[HSE06 hybrid DFT] InₓY₁₋ₓN (x = 0.75) (P6₃mc), statistically disordered mixed crystal: computed Eg = 1.5 eV
[r2SCAN meta-GGA] Ti₃AgC (Pm3̄m) (remark: metallic, and in good metals electrons carry most of the heat): B/G = 1.43, speed of sound (longitudinal) = 7.30 km/s, transverse acoustic velocity = 4.39 km/s, mean sound velocity vm = 4.86 km/s, Debye characteristic temperature = 591 K, amorphous limit of the lattice thermal conductivity = 1.5 W/m-K
[r2SCAN meta-GGA] SrMgPt (P6̄2m): bulk modulus B0 = 58 GPa
[BEEF-vdW] BaPt4Al4 (I4/m), (101) surface, 8.2 Å film: workfunction = 4.1 eV
[r2SCAN+U] La₅FeRe₃O₁₆ (P1̄): single-crystal elastic constant C11 = 234 GPa, single-crystal elastic constant C12 = 120 GPa, single-crystal elastic constant C13 = 119 GPa, single-crystal elastic constant C22 = 232 GPa, single-crystal elastic constant C23 = 116 GPa, single-crystal elastic constant C33 = 190 GPa
[r2SCAN+rVV10] Be₂SiS₄ (I4̄): bulk modulus B0 = 73 GPa
[r2SCAN meta-GGA] YPt₃O₆ (Cmmm): resistivity–mean free path product along the worst axis = 119 ×10⁻¹⁶ Ω m², current spin polarization = 34 %
[r2SCAN meta-GGA] MgK₂ZnH₅F (I4mm): average electron effective mass = 0.38 m₀
[r2SCAN with hybrid band edges] GaN–Al₀.₅P₀.₅O₁.₇₁N₀.₁₉ interface (remark: a learned potential made the glass; this method failed a lab check: barrier for electrons): electron tunneling barrier = 3.89 eV
[r2SCAN+rVV10] Au(111) coating on Al-terminated LiAlO₂(101): equilibrium interface separation deq = 1.82 Å
[HSE06 hybrid DFT] Mg₂LaPd₂ (I4/mmm), (100) surface plane, 4.1 Å slab: density of states within about 0.2 eV of the Fermi energy = 0.337 states/eV per atom
[r2SCAN meta-GGA] neodymium sulphate (Nd₂(SO₄)₃) (C2/c): average electron effective mass = 2.30 m₀
[DFT (PBEsol)] X2-yttrium oxyorthosilicate (C2/c): mean atomic volume = 13 Å3/atom [expt.: volume 13.83 Å³/atom (diffraction)]
[r2SCAN+rVV10] La₄PTe₂S (P2/m), (001) surface plane, terminated by half a plane of Te, with 2 La beneath: shift of the outer Te atoms toward the vacuum, relative to the slab midplane = -0.08 Å
[HSE06 hybrid DFT] 4H-Cu (P63/mmc): minimum optical phonon frequency ω_min at the Γ point (imaginary modes negative) = 70.16 cm⁻¹
[r2SCAN meta-GGA] Ba₆Os₂ON₆ (R3̄), (011̄2) surface plane, terminated by 2 Ba, with O beneath: workfunction = 2.9 eV
[r2SCAN shifted to the HSE06 gap] La₂N₂Se (C2/c): refractive index in the long-wavelength limit = 2.84, high-frequency dielectric constant ε∞ = 8.08, real part of the complex refractive index at 589 nm = 3.17, optical birefringence (λ → ∞) = 0.151, Δn at 589 nm = 0.226, direct absorption onset at α = 1 μm⁻¹ = 1.54 eV
[r2SCAN meta-GGA] Rh₂AuBi₂ (P4/mbm): formation energy from the elements = 0.0 eV/atom
[r2SCAN with HSE06 band edges] Ba₄Nb₂TeO₁₂ (R3m), Te vacancy defect: zero-phonon transition energy for hole capture by the q = -2 defect = 2.57 eV, reorganization energy for hole capture by the q = -2 defect = 1.24 eV, mean phonon energy Eph for capture of a hole by the -2 charge state = 70 meV, S (Huang–Rhys, lower bound) for h⁺ capture at q = -2 = 17.8, classical barrier for nonradiative hole capture in charge state -2 = 0.35 eV, vertical emission energy for radiative hole capture by the -2 state = 1.33 eV
[r2SCAN meta-GGA] Zr₃Ti₂TaN₆ (C2/m): mean atomic volume = 11 Å3/atom
[r2SCAN meta-GGA] HfZr₃C₂Te₂ (P3m1): bulk modulus B0 = 144 GPa
[r2SCAN meta-GGA] BaNiRh₂ (R3̄m): C_abs/V of a small sphere in water (400–700 nm) = 16 μm²/μm³, C_abs/V of a small sphere in water (700–1350 nm) = 2.8 μm²/μm³
[HSE06 hybrid DFT] LiAlP₂S₆, two-dimensional crystal: computed maximum gap around the Fermi energy = 3.949 eV, computed highest occupied to lowest unoccupied eigenvalue gap = 3.949 eV
[r2SCAN with HSE06 band edges] monoclinic ZrO2 (P21/c), Ce on Zr's site, in the growth that favours it most (remark: further charges may be stable): ΔHf (EF = E_VBM + Eg/2) = 0.83 eV
[r2SCAN meta-GGA] IrCu₅ (C2/m): d ln μ/d ln V of the magnetic moment μ = 3.74, bulk modulus under hydrostatic loading = 188 GPa
[rMS-RPBEl] YRu₂GeSi (I4mm), biaxially strained by +2% in the (001) plane: strain energy Es = 12.53 meV atom⁻¹, average in-plane stress (tensile positive) = 5.795 GPa
[r2SCAN meta-GGA] sodium hydrazinidoborane (NaBN₂H₆) (P2₁/c): B NQCC (absolute value) = 0.301 MHz, highest zero-field quadrupole resonance frequency of the B nuclei = 0.153 MHz
[r2SCAN meta-GGA] film of Mo₃Si on InGaP₂(001): γ_int = 0.78 J/m^2
[HSE06 hybrid DFT] HgZnSSe (Cm): average nearest-neighbor distance around Zn (CN = 4) = 2.434 Å
[r2SCAN meta-GGA] CaZrNi₁₀ (Pmmm): plasma energy = 3.88 eV, RMS Fermi velocity = 3.13 ×10⁵ m/s, electrical resistivity times electron MFP = 11.7 ×10⁻¹⁶ Ω m², ħω_p,min = 3.35 eV, plasma frequency along the direction where it is highest = 4.41 eV, product of resistivity and electron mean free path along the most favourable axis = 8.98 ×10⁻¹⁶ Ω m²
[r2SCAN meta-GGA] Sc₃FeAg (P2₁/m): Sc 3d projected DOS at the Fermi level (states/eV per Sc atom) = 0.74, Fe 3d projected DOS at the Fermi level (states/eV per Fe atom) = 0.42, Ag 4d projected DOS at the Fermi level (states/eV per Ag atom) = 0.039
[DFT (PBEsol)] OsTlCl6 (R-3m): hole conductivity effective mass (directional harmonic mean) = 0.894 m₀, maximum atom-resolved spin moment = 1.721 Bohr magnetons